As measured, B (amorphous) has a smallest direct gap of 2.08 eV (298 K, onset of direct absorption, tentative assignment, 0.37 um film, optical absorption). DFT (r2SCAN) predicts that α-B has a calculated direct gap Eg,dir of 2.034 eV.

In the lab, Cd2CaP2 (P-3m1) shows a band gap of 1.58 eV (powder, photoluminescence). hybrid DFT (HSE06) predicts that Cd2CaP2 (space group #164) has a calculated direct gap Eg,dir of 1.809 eV.

hybrid DFT (HSE06) predicts that a (0001) film of MgTiO3 (about 9 Å thick, with Si for the outermost Ti) has a calculated direct gap Eg,dir of 5.072 eV.

In the lab, ZnMgO2 (alloy, P63mc) shows a band gap of 4.5 eV (film). AM05 gives ZnMgO2 (space group #31) (+0.8% isotropic strain within the (001) plane) a calculated direct gap Eg,dir of 1.993 eV.

When unstrained ZnS (2H, P63mc) is measured, the band gap is 3.91 eV (2 K, gap at Gamma). GW (G0W0 from PBEsol) predicts that wurtzite ZnS (space group #186) (uniaxial strain ε = +0.75% along [0001]) has a calculated direct gap Eg,dir of 3.346 eV.

In experiments on BP (F-43m), the smallest direct gap is 4.25 eV (film, photo- and electroreflectance). GW (G0W0 from PBE) gives c-BP (+1.2% isotropic strain within the (001) plane) a calculated direct gap Eg,dir of 4.127 eV.

In the lab, unstrained BaTiO3 (tetragonal, P4mm) shows a smallest direct gap of 3.13 eV (single crystal, 298 K, from k^2 extrapolation, optical absorption edge). GW (G0W0 from LDA) gives rhombohedral BaTiO3 (space group R3m) (+1.5% shear strain between [0001] and [11-20]) a calculated direct gap Eg,dir of 4.758 eV.

WC predicts that B2AsSb (space group #115) (+3% isotropic strain within the (100) plane) has a calculated direct gap Eg,dir of 0.520 eV.

Measurements on SrCl2 (Fm-3m) at ambient pressure find a band gap of 7.5 eV. HSE06@PBE gives fluorite-type SrCl2 (external pressure of 1.5 GPa) a calculated direct gap Eg,dir of 6.817 eV.

DFT-PBE predicts that ZnBeS2 (space group #115) (+1% uniaxial deformation along [100], cell otherwise fixed) has a calculated direct gap Eg,dir of 3.188 eV.

In experiments on unstrained SnS2 (CdI2 type, P-3m1), the smallest direct gap is 2.88 eV (single crystal, forbidden direct transitions, optical absorption). GW (G0W0 from PBE) gives berndtite (SnS2) (space group #164) (-2.25% uniaxial deformation along [1-100], cell otherwise fixed) a calculated direct gap Eg,dir of 2.571 eV.

Measurements on MgLiN (alloy, Fm-3m) find a band gap of 3.2 eV (photoacoustic spectroscopy). hybrid DFT (HSE06) gives α-MgLiN (space group #216) a calculated direct gap Eg,dir of 3.640 eV.